Calculated properties

Compound, Symmetry, Case, Method, Remark, Result, measured
In7Pb5, Pmm2, +1.5% biaxial strain in the (001) plane, HSE06, -, theoretical E_g 0.0 eV, -
K₂Cd(SeO₃)₂, R3̄m, Cl incorporated on the O sublattice (Cl_O), r2SCAN with HSE06 band edges, -, no. of unpaired e⁻ (charge +1) 0.00; no. of unpaired e⁻ (charge 0) 1; no. of unpaired e⁻ (charge -1) 0.00, -
Pt₂Pd₂Fe₃Co₃, Pmn2₁, 2 + 2 superlattice, MACE-MPA-0 (machine-learned potential), -, mean atomic volume 13 Å3/atom, -
Ga₃B₂N₄Sb, Cm, -, PBEsol, -, mean density of states in a window of roughly ±0.2 eV centred on E_F 0.120 states/eV per atom, -
MoRh₆In, P4/mmm, -, r²SCAN, -, "unscreened plasma energy of the conduction electrons 4.73 eV; minimum principal-axis bare plasma energy ħω_p,min 3.71 eV; lowest volume plasmon energy E_p 21.48 eV; LSPR quality factor −ε′/ε″ (λ = 633 nm) 0.04; solar absorptivity of the opaque material 29 %; T_vis of a 10 nm film 7 %", -
(Bi₀.₉₇₉La₀.₀₂₁)₂S₃, Pnma, randomly mixed alloy, HSE06, -, theoretical E_g 2.0 eV, -
Ag₂Hg₃US₆, C2/m, -, HSE06, -, theoretical E_g 1.2 eV, -
CaY₂GaO, P4/mmm, -, r²SCAN, -, bare plasma frequency ω_pl 3.10 eV; root mean square (RMS) electron velocity on the Fermi surface 4.53 ×10⁵ m/s; ρλ 23.4 ×10⁻¹⁶ Ω m²; lowest plasma frequency ω_p 2.50 eV; Drude plasma energy (maximum over directions) 3.37 eV; resistivity–mean free path product along the best axis 19.8 ×10⁻¹⁶ Ω m², -
Sc2CrF8, C2/m, "(110) surface, 10.2 Å film", HSE06, -, conduction band minimum below the vacuum level 3.2 eV, -
Ca₆Al₇O₁₆F, I4̄2d, -, HSE06, -, theoretical smallest direct gap 5.45 eV; theoretical band gap including spin-orbit coupling 5.44 eV, -
ZnAl₂O₄ spinel, -, O vacancy (V_O), r2SCAN with HSE06 band edges, further charges may be stable, zero-phonon line energy E_ZPL for capture of an electron by the defect with charge +2 3.09 eV; reorganization energy for electron capture by the q = +2 defect 1.46 eV; average phonon energy for electron capture in charge state +2 54 meV; lower-bound estimate of the Huang–Rhys parameter S for electron trapping in charge state +2 27.2; classical activation energy for non-radiative electron capture by a centre of charge +2 0.45 eV; luminescence peak if a centre of charge +2 captures an electron radiatively 1.62 eV, -
Cu₄Au₃Al₂, P1̄, -, r²SCAN, -, mean atomic volume 14 Å3/atom, -
Y₃NiGe₃, C2/m, -, r²SCAN, -, bulk modulus B_0 92 GPa, -
ScMg2In5, I4/mmm, -, r²SCAN, -, ρλ product along the least favorable axis 12.2 ×10⁻¹⁶ Ω m², -
HgIn₂Te₂, P2₁/m, -, r2SCAN+rVV10, -, DOS-weighted average of E − E_F over occupied Te 5s states -11.45 eV; Te 5p electron count per atom (filled states) 4.3; DOS-weighted average of E − E_F over occupied Te 5p states -3.04 eV, -
monoclinic HfO₂, P2₁/c, Nb–Y complex (Nb_Hf–Y_Hf), HSE06, -, binding energy (energy released on pairing) for E_F at midgap 0.34 eV; binding energy (energy released on pairing) for E_F at the CBM -0.17 eV; binding energy (energy released on pairing) for neutral defects 3.63 eV, -
Cu₂Ga₂SeTe₃, C2, "-3.6% biaxial strain in the (001) plane, other dimensions held", PBEsol, -, E_strain 30.48 meV atom⁻¹; half-trace of the in-plane stress tensor (compression negative) -5.791 GPa, -
cubic TaN (100) deposited on cubic TiIr₃ (100), -, -, r2SCAN+rVV10, -, W_sep 4.35 J/m2; minimum distance across the interface d_min 2.43 Å; work function of TaN minus that of TiIr₃ -1.93 eV, -
As8Te9, R-3m, -, r2SCAN + spin-orbit coupling, "The undoped crystal's own electrons and holes change the coefficient by 10 μV/K or more up to 10¹⁹ per cm³ at 300 K, up to 10²⁰ at 600 K and up to 10²⁰ at 900 K, and the second set's often at heavier doping and lower temperature too. Those values, of which some even have their sign reversed, hang on the overlap, and on giving electrons and holes the same relaxation time. r2SCAN can close a real gap. HSE06 gives these bands no gap", 300 K conductivity-to-relaxation-time ratio (undoped) 3.0 ×10¹⁸ per Ω m s; 600 K conductivity-to-relaxation-time ratio (undoped) 6.7 ×10¹⁸ per Ω m s; 900 K conductivity-to-relaxation-time ratio (undoped) 10 ×10¹⁸ per Ω m s, -
NaCd2MnBr8, P2/m, -, r2SCAN+U+rVV10, -, ΔE_hull 76 meV atom⁻¹; density ρ 4.62 g/cm^3, -
SiC(201) surface, Pa3̄, -, r²SCAN, -, specific surface energy 2.1 J/m2, SiC (phase not stated): mean surface energy = 2.8 J/m² (ceramic)
RhPdZnGa(110) surface, F4̄3m, 8.5 Å film, r²SCAN, -, specific surface energy 1.4 J/m2, -
Sc₈N₅, R3̄m, -, r²SCAN, -, high-frequency edge of the phonon DOS 591 1/cm; average phonon frequency 333 1/cm; Debye temperature from the mean lattice vibrational frequency 638 K; largest phonon band gap 10 1/cm; vibrational energy at 0 K 61.8 meV atom⁻¹; specific isochoric heat capacity c_v at T = 298 K 0.603 J g⁻¹ K⁻¹, -
1T-TiS₂, -, -1% uniaxial strain along [11-20], vdW-DF3-opt1, -, mean atomic volume 18 Å3/atom, unstrained TiS2 (P-3m1): volume = 18.96 Å³/atom (diffraction)